## SrCd2As2 (P-3m1, 5 atoms per cell)
Experimental results
volume of the conventional unit cell: 127.8 Å³

## Al2ZnO4 (Fd-3m, Z = 8, diffraction)
Experimental results
volume of the conventional unit cell: 528.5 Å³

## TiS2 (hexagonal, P-3m1, Z = 1)
Experimental results
volume of the conventional unit cell: 57.31 Å³

## CuCrS2 (R3m, hexagonal axes, 12 atoms per cell)
Experimental results
volume of the conventional unit cell: 199.3 Å³

## EuS (Fm-3m, 8 atoms per cell)
Experimental results
volume of the conventional unit cell: 212.8 Å³

## NaV2O5 (alpha' high-temperature orthorhombic, Pmmn, 16 atoms per cell, 300 K, X-ray diffraction)
Experimental results
volume of the conventional unit cell: 196 Å³

## LiH4C3O5S (P-1, 56 atoms per cell, 295 K, diffraction)
Experimental results
volume of the conventional unit cell: 564.8 Å³

## TlYbS2 (alpha-NaFeO2 type, R-3m, hexagonal axes, Z = 3)
Experimental results
volume of the conventional unit cell: 313.7 Å³

## MgO (Fm-3m, Z = 4, 296 K, diffraction)
Experimental results
volume of the conventional unit cell: 74.72 Å³

## Li7NiN4 (P-43n, Z = 8, diffraction)
Experimental results
volume of the conventional unit cell: 876.7 Å³

## AlBiSCl4 (I-4, 56 atoms per cell, diffraction)
Experimental results
volume of the conventional unit cell: 1542 Å³

## TbB4 (tetragonal, P4/mbm, 20 atoms per cell)
Experimental results
volume of the conventional unit cell: 204.2 Å³